DFT results

r2SCAN gives GaSn2Y (space group #139) a shear modulus of 36.5 GPa, a modulus of elasticity of 92.3 GPa, a Poisson ratio of 0.27, a crystal density of 6.96 g/cm³, an incompressibility K of 65.5 GPa and a universal anisotropy index (5G_V/G_R + K_V/K_R − 6) of 0.59.
r2SCAN+rVV10 predicts that NbGa3(101) deposited on GeSe(100) (remark: this method failed a lab check: work of separation) has a separation work of 1.46 J m⁻².
PBEsol gives BaS4SrZr (space group #11) (on the lattice of BaSrTiS4) a calculated bandgap of 2.07 eV.
PBEsol + spin-orbit coupling predicts that AsInPt5 (space group #123) has a ħω_p of 2.8 eV, a Fermi velocity v_F (rms) of 0.63 ×10⁶ m/s, a logarithmic average phonon frequency ω_log of 11 meV, a ħω̄_2 of 13 meV, a product λ⟨ω²⟩ of electron-phonon coupling strength and mean-square phonon energy of 19 meV² and a λ-weighted median phonon energy of 11 meV.
In the lab, Li2Se4SnZn (Pc) shows a volume of 24.45 Å³/atom (296 K, diffraction). LAK predicts that Li2Se4SnZn (space group #7) has an atomic volume of 25.9 A^3/atom.
r2SCAN predicts that Ga3RhZr2 (space group #8) has a main component V_zz of the EFG tensor at Rh of 5.04 ×10²¹ V/m² and an EFG asymmetry parameter η at the Rh site of 0.76.
HSE06 gives Cl4SnSr (space group #119) a calculated smallest valence-to-conduction band separation at the same k-point of 2.72 eV, a calculated band gap including spin-orbit coupling of 2.52 eV and a calculated smallest same-k valence-to-conduction gap with SOC of 2.52 eV.
r2SCAN+U gives NaCoF3 (space group Cmcm) an elastic stiffness C44 of 21.9 GPa, an elastic stiffness C55 of 21.0 GPa and an elastic stiffness C66 of 36.9 GPa.